Computed values

formula & symmetry & system & method & remark & result & experimental value \\
\hline
silver chromium diselenide & P6$_3$mc, #186 & - & BEEF-vdW & - & crystal density 5.94 g/cm3 & - \\
K1 P1 Sn1 & R$\bar{3}$m, #166 & - & HSEsol & - & computed band gap E$_g$ 1.4 eV & - \\
manganomanganic oxide & Fdd2, #43 & -2.4% [001] uniaxial strain & PBEsol & doubtful & harmonic mean of the directional hole effective masses 2.546 mₑ & - \\
NaAgY2S4 & Imma & - & r2SCAN & - & net magnetization 0.0 μB/atom & - \\
Zn2SeTe & P3m1 & - & revPBE & - & CBM effective mass 0.09 mₑ & - \\
Ba1 Li5 Zn4 & R$\bar{3}$m, #166 & - & r2SCAN & - & crystal density 3.55 g/cm3; cohesive energy 1.67 eV/atom & - \\
β-GaS & P63/mmc & sheet, 4 layers & r2SCAN+D3(BJ) & - & cleavage energy E$_{cl}$ 0.3 J/m² & - \\
galena (lead monosulfide) & Fm$\bar{3}$m, #225 & - & PBEsol & - & atomic volume 26 Å3/atom & volume 25.91 Å³/atom (150 K, diffraction) \\
Cl6 Li1 Ti2 & P$\bar{1}$, #2 & - & r2SCAN+U+rVV10 & - & largest local moment 1.18 μB; saturation magnetization 0.18 T; energetic preference for ferromagnetism over the lowest-lying alternative ordering 1.9 meV per magnetic atom & - \\
hafnium tritelluride & Cmcm, #63 & - & r2SCAN & - & bandwidth of hyperbolic dispersion 0.79 eV; chroma C* 3; lightness in CIE L*a*b* colour space 73; a* (redness/greenness) -3; color coordinate b* 1; minimum ħω_p over polarizations 0.52 eV & - \\
ZrICl & P2/m & - & r2SCAN+rVV10 & - & energy width ΔE of the transparent range above the lowest plasmon resonance 0.00 eV; bandwidth of hyperbolic dispersion 1.63 eV; chroma C* 28; lightness in CIE L*a*b* colour space 68; a* (redness/greenness) 5; color coordinate b* 27 & - \\
potassium iodate & Cm, #8 & - & r2SCAN & - & r2SCAN high-frequency relative permittivity 3.27 & - \\
Mg1 Te2 Zn1 & P$\bar{4}$m2, #115 & - & PBEsol & - & Voigt–Reuss–Hill shear modulus 16.10 GPa; Hill Young's modulus E$_H$ 42.96 GPa; elastic constant C$_{11}$ 70.10 GPa; elastic constant C$_{12}$ 22.32 GPa; elastic constant C$_{13}$ 36.10 GPa & - \\
Ga1 O10 V5 & P$\bar{1}$, #2 & - & r2SCAN+U & - & atomic volume 10 Å3/atom & - \\
zinc aluminate spinel & Fd$\bar{3}$m, #227 & under biaxial strain of -1.2% in the (001) plane & PBEsol+U & - & harmonic mean of the directional hole effective masses 1.292 mₑ & - \\
zinc-blende cadmium monosulfide & - & - & PBEsol & - & elastic constant C$_{44}$ 26.08 GPa; VRH Poisson's ratio 0.370; isotropic aggregate V$_P$ 4.190 km/s; polycrystalline transverse sound velocity 1.903 km/s; Debye temperature derived from elastic moduli 218.9 K & CdS (P63mc): longitudinal speed of sound 4.5 km/s (single crystal, 300 K, piezoelectrically active mode), transverse speed of sound 1.8 km/s (300 K), Debye temperature 215 K (from elastic constants, low-temperature limit, T = 0); CdS (hexagonal, P63mc): Poisson's ratio 0.38 (293 K, polycrystal average from single-crystal data) \\
LaCuSe2 & P21/c & - & HSE06 & - & computed direct band gap 1.69 eV & - \\
Al3PAs2 & P3m1 & - & LDA & - & CBM effective mass 0.32 mₑ & - \\
TiVBr4F2 & P2/c & - & r2SCAN+U+rVV10 & - & formation enthalpy -2.0 eV/atom & - \\
Ga4 Ge1 Si1 Te2 & I$\bar{4}$, #82 & - & HSE06 & - & computed direct band gap 1.38 eV & - \\
LiSmHoAl & F-43m & - & PBEsol, at 300 K with vibrations & - & mean atomic volume at T = 300 K from the PBEsol functional with lattice vibrations 24.02 Å3/atom & - \\
BaNi2Ge2O8 & P-1 & - & r2SCAN & the magnetic order is undecided & net magnetization 0.0 μB/atom & - \\
CoF2 & C2/m & - & r2SCAN+U & - & crystal density 4.54 g/cm3; energy above the convex hull of competing phases 56 meV atom⁻¹ & CoF2 (P42/mnm): density 4.46 g/cm³ (298 K) \\
lithium digermanate & Ccc2, #37 & - & r2SCAN, averaged at 300 K & - & average effective mass of holes 4.56 mₑ & - \\